Tl4As3Bi in P-43m, No. 215 was studied in PBEsol+D3(BJ), where its formation energy equals 0.3 eV per atom.
V3Se4 in P-1, No. 2 was studied in r²SCAN (remark: doubtful: it relaxed to a cell whose proportions differ from the given one's by over 8%), where its cell volume per atom equals 20 Å³ per atom. In the lab, V3Se4 (C2/m) shows a volume of 18.24 Å³/atom (diffraction).